First-principles data

Compound, Symmetry, Case, lab value, Method, Remark, Result
2H-WSe₂, -, H substitutional on Se (H_Se), -, DD-RSH-CAM, -, zero phonon line (hole capture at charge -1) 1.09 eV; relaxation energy (hole capture at charge -1) 0.24 eV; mean phonon energy (hole capture at charge -1) 55 meV; classical barrier to nonradiative capture (hole capture at charge -1) 0.78 eV; emission peak if radiative (hole capture at charge -1) 0.86 eV; emission width at 300 K (hole capture at charge -1) 0.30 eV
tetragonal CaWO₄, #88, -, -, r²SCAN, -, rms displacement along one axis at 298 K (Ca) 0.085 Å; rms displacement along one axis at 298 K (W) 0.077 Å; rms displacement along one axis at 298 K (O) 0.097 Å
CaMn2Cm2Ti2O12, P1, -, -, r2SCAN+U shifted to the HSE06 gap, -, refractive index at long wavelengths 2.39; electronic permittivity 5.70; refractive index at 589 nm 2.51; birefringence at long wavelengths 0.041; birefringence at 589 nm 0.048; Abbe number 14
Ag3CuCo2Sn2, R-3m, "neutral Cu-on-Co antisite, 32-atom cell", -, HSE, doubtful, net spin moment of the cell 12.18 μB; largest spin moment on one atom 1.921 μB
tetragonal MgCdGe₂P₄, #82, -, -, r²SCAN, -, volume 22.2 Å³/atom
triclinic C₁₆H₁₈NO₃P, #2, -, -, HSE, -, calculated band gap 5.12 eV
orthorhombic Ir₂NiCoAl₄, #65, -, -, r²SCAN, -, volume 12.5 Å³/atom
monoclinic HfLi₂AgAuHg, #7, 2 + 2 superlattice, -, r²SCAN, -, density of states within about 0.4 eV of the Fermi level 0.388 states/eV per atom
triclinic C₂₂H₈F₈, #2, -, -, r2SCAN+rVV10, -, hole mass (at 6° from [10−1]) 11 m_e
rhombohedral YSc(BO₃)₂, #148, -, -, HSE, -, calculated band gap 6.60 eV
rhombohedral Nb₃Fe₈Ir, #160, -, -, r²SCAN, -, "electrons per atom (filled shells, Nb 4d) 4.3; band centre from the Fermi level (filled shells, Nb 4d) -2.58 eV; electrons per atom (filled shells, Fe 3d) 6.7; band centre from the Fermi level (filled shells, Fe 3d) -2.67 eV; electrons per atom (filled shells, Ir 5d) 8.0; band centre from the Fermi level (filled shells, Ir 5d) -3.11 eV"
BN, -, "interstitial Fe (Feᵢ) diffusion, zinc-blende, net charge 0, unpaired electrons: 2", -, HSE, this method missed its lab check, migration barrier (in all three dimensions) 0.99 eV
cubic Au(111) deposited on hexagonal GaS(0001), -, -, Au on GaS: Schottky barrier for holes 0.75 eV, r2SCAN+rVV10 with HSE06 band edges, this method failed a lab check: a barrier's change between two metals on one substrate, electron barrier 0.587 eV; hole barrier 1.69 eV
hexagonal NdN, #186, -, NdN (Fm-3m): volume 16.58 Å³/atom (diffraction), LDA, -, volume 19.1 Å³/atom
monoclinic Ca₂V₂O₇(O₂), #15, -, -, r²SCAN, -, "electrons per atom (filled shells, V 3d) 2.9; band centre from the valence band top (filled shells, V 3d) -2.80 eV; electrons per atom (filled shells, O 2p) 4.7; band centre from the valence band top (filled shells, O 2p) -2.01 eV"
Na2NpF6, P321, -, -, r2SCAN+U, -, mean Bader basin volume (Na) 8.2 Å³; mean Bader basin volume (Np) 14.8 Å³; mean Bader basin volume (F) 13.5 Å³